DFT results

We ran DFT (r2SCAN) on AmS3V (Pnma) and found that its formation energy is -1.6 eV atom⁻¹.

We ran DFT (r2SCAN) on C4Cd3O12Rb (R32) and found that its formation energy is -1.5 eV atom⁻¹.

When CuLi3Mo8O32Pr4 (C2) is calculated with r2SCANh, the formation energy is -2.5 eV atom⁻¹.

We ran r2SCAN+rVV10 on Bi3GaTe6 (Cm) and found that its formation energy is -0.3 eV atom⁻¹.

When ottemannite S3Sn2 is calculated with r2SCAN+rVV10, corrected for spin-orbit coupling, the formation energy is -0.5 eV atom⁻¹. In experiments on it, the formation enthalpy is -263.6 kJ/mol (orthorhombic, 298 K).

When Ba2Ni2S5U (C2/m) is calculated with DFT (r2SCAN), the formation energy is -1.7 eV atom⁻¹.

We ran r2SCAN+U on Cu3SnO5 (C2/c) and found that its formation energy is -1.1 eV atom⁻¹.

We ran DFT (PBEsol) on Cd2HgS4Zn (Pm) and found that its formation energy is -0.6 eV atom⁻¹.

We ran rev-vdW-DF2 on Te2Zr (R-3m) and found that its formation energy is -0.9 eV atom⁻¹. In the lab, Te2Zr (P-3m1) shows a formation enthalpy of -294.1 kJ/mol, or -1.016 eV/atom (powder, 298.15 K, fluorine combustion calorimetry).

We ran DFT (r2SCAN) on LaO9V3 (P2_1/m) and found that its formation energy is -2.8 eV atom⁻¹.

We ran DFT (r2SCAN) on Al2CTe (I-42d) and found that its formation energy is -0.3 eV atom⁻¹.

We ran DFT (r2SCAN) on AuGaSr2 (P2_1/m) and found that its formation energy is -0.6 eV atom⁻¹.

We ran DFT (r2SCAN) on S5SiSr2Zn (P2_1/c) and found that its formation energy is -1.6 eV atom⁻¹.

When BiFePaO5 (C2/c) is calculated with r2SCAN+U, the formation energy is -2.4 eV atom⁻¹.

We ran DFT (r2SCAN) on GeHf2N (P6_3/mmc) and found that its formation energy is -1.2 eV atom⁻¹.

We ran r2SCAN+rVV10 on OSeTe (P2_1/m) and found that its formation energy is -0.5 eV atom⁻¹.

When GeLa2PPd2 (P-6m2) is calculated with DFT (r2SCAN), the formation energy is -1.2 eV atom⁻¹.

We ran HSEsol on AlAs16Sn8Zn7 (I-4) and found that its formation energy is -0.2 eV atom⁻¹.

We ran hybrid DFT (HSE06) on Ca7O24SnTi8 (Cm) (spin-restricted) and found that its formation energy is -3.1 eV atom⁻¹.

We ran r2SCANh on AgNO3 (R3m) and found that its formation energy is -0.3 eV atom⁻¹. As measured, AgNO3 (Pbca) has a formation enthalpy of -124.4 kJ/mol (298 K).

When Bi2In9Mg (P4/mmm) is calculated with DFT (r2SCAN), the formation energy is 0.0 eV atom⁻¹.

We ran DFT (r2SCAN) on CaAgO2 (Cmmm) and found that its formation energy is -1.7 eV atom⁻¹.

We ran r2SCAN+D3(BJ) on Se5TeTi3 (P31m) and found that its formation energy is -1.2 eV atom⁻¹.

When Mg3SSe2 (P-3m1) is calculated with r2SCAN+rVV10, the formation energy is -1.5 eV atom⁻¹.

When AgLiS3Si (C222_1) is calculated with r2SCAN+rVV10, the formation energy is -0.8 eV atom⁻¹.

When InNi6V (P4/mmm) is calculated with BEEF-vdW, the formation energy is -0.2 eV atom⁻¹.

We ran DFT (PBEsol) on Fe7Rh (Fm-3m) (remark: doubtful: the run may have ended in a false, metastable or unconverged electronic or spin state) and found that its formation energy is 0.1 eV atom⁻¹.

We ran hybrid DFT (HSE06) on Cd5P4Sr (P-3m1) (remark: doubtful: it includes the strain energy of another functional's geometry) and found that its formation energy is -0.3 eV atom⁻¹.

When CaNiIn (C2/m) is calculated with DFT (r2SCAN), the formation energy is -0.4 eV atom⁻¹.

When Cu3N2O14Pb2Se2 (Cmc2_1) is calculated with r2SCAN+rVV10, the formation energy is -0.8 eV atom⁻¹.

When Au2KO4P (I-42m) is calculated with hybrid DFT (HSE06) (remark: doubtful: it includes the strain energy of another functional's geometry), the formation energy is -1.2 eV atom⁻¹.

When RuSn2Y3 (Pnma) is calculated with DFT (r2SCAN), the formation energy is -0.7 eV atom⁻¹.